{"formula": "IrMoO6", "sg": "P2_1/c", "xc": "DFT (r2SCAN)", "remark": "has imaginary modes; without LO-TO splitting", "highest-frequency Γ mode without LO–TO splitting [cm-1]": 964}
{"formula": "4H-Ag", "xc": "DFT (r2SCAN)", "remark": "without LO-TO splitting", "highest-frequency Γ mode without LO–TO splitting [cm-1]": 164}
{"formula": "Ba2ZrSe4", "sg": "I4/mmm", "xc": "r2SCAN+rVV10", "remark": "without LO-TO splitting", "highest-frequency Γ mode without LO–TO splitting [cm-1]": 249}
{"formula": "Cs2K3AuO2Te", "sg": "P-4m2", "xc": "SevenNet-0 (machine-learned potential)", "remark": "without LO-TO splitting", "highest-frequency Γ mode without LO–TO splitting [cm-1]": 554}
{"formula": "ZrMoSi", "sg": "P-62m", "xc": "PET-OMat-S (machine-learned potential)", "remark": "without LO-TO splitting", "highest-frequency Γ mode without LO–TO splitting [cm-1]": 397}
{"formula": "RbK2LaBr6", "sg": "R3", "case": "-1% biaxial strain in the (0001) plane", "xc": "DFT (r2SCAN)", "remark": "without LO-TO splitting", "highest-frequency Γ mode without LO–TO splitting [cm-1]": 160}
{"formula": "LuNiSiN", "sg": "P4/nmm", "xc": "DFT-PBEsol", "remark": "without LO-TO splitting", "highest-frequency Γ mode without LO–TO splitting [cm-1]": 848}
{"formula": "FrAgF5", "sg": "C2/m", "case": "+1% biaxial strain in the (010) plane", "xc": "PET-MAD-S 1.6 (machine-learned potential)", "remark": "without LO-TO splitting", "highest-frequency Γ mode without LO–TO splitting [cm-1]": 609}
{"formula": "Rb2IrF6", "sg": "P-3m1", "xc": "DFT (r2SCAN)", "remark": "without LO-TO splitting", "highest-frequency Γ mode without LO–TO splitting [cm-1]": 600}
{"formula": "Pb2CdS3", "sg": "Immm", "xc": "DFT (r2SCAN)", "remark": "without LO-TO splitting", "highest-frequency Γ mode without LO–TO splitting [cm-1]": 235}
{"formula": "InGaAl2N4", "sg": "Pmm2", "xc": "DFT-PBEsol", "remark": "without LO-TO splitting", "highest-frequency Γ mode without LO–TO splitting [cm-1]": 702}
{"formula": "PdSnF6", "sg": "R-3", "xc": "DFT (r2SCAN)", "remark": "without LO-TO splitting", "highest-frequency Γ mode without LO–TO splitting [cm-1]": 592}
{"formula": "rock-salt InP", "sg": "Fm-3m", "xc": "DFT (r2SCAN)", "remark": "without LO-TO splitting", "highest-frequency Γ mode without LO–TO splitting [cm-1]": 155, "experimental value": "InP (F-43m): highest zone-centre phonon 304 cm⁻¹ (at room temperature, by Raman scattering, on a single crystal)"}
{"formula": "Cd4BeS5", "sg": "R3m", "xc": "PET-MAD-S 1.6 (machine-learned potential)", "remark": "without LO-TO splitting", "highest-frequency Γ mode without LO–TO splitting [cm-1]": 629}
{"formula": "MnFe5Ni6", "sg": "Cmmm", "xc": "MEAM (force field)", "remark": "without LO-TO splitting", "highest-frequency Γ mode without LO–TO splitting [cm-1]": 270}
{"formula": "Cu2GeTe3", "sg": "Imm2", "case": "+1% biaxial strain in the (010) plane", "xc": "DFT (r2SCAN)", "remark": "without LO-TO splitting", "highest-frequency Γ mode without LO–TO splitting [cm-1]": 217}
{"formula": "In3Ga2Sb5", "sg": "I-4m2", "xc": "DFT (r2SCAN)", "remark": "without LO-TO splitting", "highest-frequency Γ mode without LO–TO splitting [cm-1]": 211}
{"formula": "ScZrGa", "sg": "I4mm", "xc": "DFT (r2SCAN)", "remark": "without LO-TO splitting", "highest-frequency Γ mode without LO–TO splitting [cm-1]": 232}
{"formula": "MoP2", "sg": "C2/m", "case": "at 3 GPa", "xc": "DFT-PBEsol", "remark": "without LO-TO splitting", "highest-frequency Γ mode without LO–TO splitting [cm-1]": 492}
{"formula": "Ti2S3", "sg": "R-3m", "xc": "r2SCAN+rVV10", "remark": "without LO-TO splitting", "highest-frequency Γ mode without LO–TO splitting [cm-1]": 377}
{"formula": "antiperovskite Mn3PtN", "sg": "Pm-3m", "xc": "hybrid DFT (HSE06)", "remark": "not the ground state; without LO-TO splitting", "highest-frequency Γ mode without LO–TO splitting [cm-1]": 587}
{"formula": "LiAgGa2S4", "sg": "I-42m", "xc": "DFT (LDA)", "remark": "without LO-TO splitting", "highest-frequency Γ mode without LO–TO splitting [cm-1]": 453}
{"formula": "CF5NS2", "sg": "P-1", "case": "at 1 GPa", "xc": "r2SCAN+D3(BJ)", "remark": "without LO-TO splitting", "highest-frequency Γ mode without LO–TO splitting [cm-1]": 1977}
{"formula": "SrPtWO6", "sg": "P312", "xc": "DFT (r2SCAN)", "remark": "without LO-TO splitting", "highest-frequency Γ mode without LO–TO splitting [cm-1]": 765}
{"formula": "Ru3Cu", "sg": "Pmm2", "xc": "MACE-MPA-0 (machine-learned potential)", "remark": "without LO-TO splitting", "highest-frequency Γ mode without LO–TO splitting [cm-1]": 216}
{"formula": "MoSiGe", "sg": "P3212", "case": "+0.75% biaxial strain in the (0001) plane", "xc": "DFT-PBEsol", "remark": "without LO-TO splitting", "highest-frequency Γ mode without LO–TO splitting [cm-1]": 357}
{"formula": "ZnPb2S2Se", "sg": "C2", "xc": "DFT-PBEsol", "remark": "without LO-TO splitting", "highest-frequency Γ mode without LO–TO splitting [cm-1]": 269}
{"formula": "MgScCu2", "sg": "Fm-3m", "case": "+2% biaxial strain in the (111) plane, other dimensions held", "xc": "hybrid DFT (HSE06)", "remark": "without LO-TO splitting", "highest-frequency Γ mode without LO–TO splitting [cm-1]": 258}
{"formula": "B2 YZn", "sg": "Pm-3m", "xc": "DFT (r2SCAN)", "remark": "without LO-TO splitting", "highest-frequency Γ mode without LO–TO splitting [cm-1]": 148}
{"formula": "GeO(SeO3)", "sg": "Pnma", "xc": "r2SCAN+D4", "remark": "without LO-TO splitting", "highest-frequency Γ mode without LO–TO splitting [cm-1]": 914}
{"formula": "Ba3Pd3Zn3AlSi2", "sg": "Cm", "xc": "DFT-PBEsol", "remark": "without LO-TO splitting", "highest-frequency Γ mode without LO–TO splitting [cm-1]": 329}
{"formula": "In7N3As3Sb", "sg": "Imm2", "case": "-2.4% uniaxial strain along [001], other dimensions held", "xc": "PET-OMAD-S (machine-learned potential)", "remark": "without LO-TO splitting", "highest-frequency Γ mode without LO–TO splitting [cm-1]": 505}